Calculated properties

NiAs-type VP by r2SCAN => E_f -0.92 eV/atom [observed: formation enthalpy -255.2 kJ/mol (298 K)]
Cu6CrO8 in Pm-3 by r²SCAN+U => hull distance 156 meV per atom, calculated density 5.90 g cm⁻³
Hf2ZnAl in Amm2 by r2SCAN => Hf 5d projected DOS at the Fermi level (states/eV per Hf atom) 0.95, Zn 3d projected DOS at the Fermi level (states/eV per Zn atom) 0.023, Al 3p projected DOS at the Fermi level (states/eV per Al atom) 0.20
CoCaSr₃O₆ in R3̄c by r²SCAN+U shifted to the HSE06 gap => photon energy hν at the 1 per micron onset of direct absorption 3.21 eV, theoretical excess of the optical onset over the energy gap 0.18 eV, photon energy hν at the 10 per micron onset of direct absorption 3.27 eV, linear absorption coefficient (direct transitions, 589 nm) 0.00 per μm, ideal PCE at 0.5 μm absorber thickness (direct transitions only) 2.7 %
Mo₂La₃O₁₀ in P1 by HSE06 => maximum magnitude of the atomic-sphere moment μ(Mo) 0.46 Bohr magnetons
Na5GaGe2 in P21/m by r2SCAN => 4p-projected electron count per Ge site in the occupied bands 3.6, barycentre of the filled part of the Ge 4p band referenced to the valence band edge Ev -1.30 eV
Y₃Si₅/InGaAs₂(001) interface by r²SCAN with HSE06 band edges (remark: this method failed a lab check: a barrier's change between two contacts on one III–V crystal; this method failed a lab check: a barrier's change between two nitrides or other such compounds on Si or Ge) => barrier height ΦBn -0.36 eV, barrier height ΦBp 0.88 eV
C₆H₆N₂O₄ in Pc by r²SCAN+rVV10 => volume 8.8 A^3/atom [observed: volume 9.41 Å³/atom (298 K, diffraction)]
Mg₄BN₆C₂F in P2₁/m by r²SCAN+rVV10 => volume 11.8 A^3/atom
Cu2Sb-type AlMnGe in P4/nmm, double counting: fixed, bands: r2scan, kelvin: 600 by r²SCAN+DMFT at 600 K with a fixed double counting => magnetic-ion character at the poorer band edge in DMFT, set to 0 if gapless or if a wide band determines the gap 0.00 %
Fe₄NiLa₅O₁₅ in C2/m by r²SCAN+U => magnetic moment 0.04 μ_B/atom
ScSrH₅ in C2/c by r2SCAN => E_f -0.60 eV/atom
Cd5Hg7S12 in Pm by Stillinger-Weber (force field) => shear modulus (VRH average) 30.81 GPa, E_VRH 79.88 GPa, largest normal-mode wavenumber at the simulation cell's Brillouin-zone center 366.1 cm-1, alloy formation enthalpy from the R3m parent compounds CdS and HgS 0.032 meV per atom, Poisson's ratio (Voigt–Reuss–Hill average) 0.296, isotropic aggregate VP 4.044 km s⁻¹
BaP₂F₁₂ in P1 by r²SCAN+rVV10 => second-order elastic constant C45 -0.3 GPa, second-order elastic constant C46 -1.0 GPa, second-order elastic constant C56 0.9 GPa
PrMoO4Cl in P21/c by r2SCAN => electron effective mass along the c axis 1.9 m_0, electron effective mass along [010] 3.5 m_0
Ag2Cu2Pd in Amm2 by EAM (force field) => isotropic aggregate VS 1.869 km s⁻¹, Debye temperature (elastic) 255.9 K
C15H13KN2OS2 in P-1 by r²SCAN+rVV10 => electron effective mass 5.20 m_0
Pd4Pt3Ag in C2/m by r2SCAN => average Pd Bader charge 0.08 e, average Pt Bader charge -0.17 e, average Ag Bader charge 0.19 e
GaAl₂Zr in I4/mmm by HSE06 => theoretical E_gap 0.00 eV
Mg2Hg4Se5S in Cm, +1.5% biaxial strain in the (100) plane by PBEsol => theoretical Eg (direct) 0.160 eV
B2 NiAl in Pm-3m, -2% uniaxial strain along [110] by revTPSS => density of states within about 0.2 eV of the Fermi energy 0.411 states/eV per atom, average Fermi velocity 7.010 10⁵ m/s, strain energy 4.046 meV per atom, axial stress under uniaxial loading (tensile positive) -5.191 GPa
VGaO₄ in I4₁/amd by PBEsol => incompressibility 185 GPa
AlMnBaF₇ in C2/c by r²SCAN+U (remark: without LO-TO splitting) => maximum zone-center phonon frequency (no LO-TO splitting) 653 cm-1
USb in R3̄m by r²SCAN+rVV10 => normalized first moment of the occupied Sb 5p projected density of states about EF -2.41 eV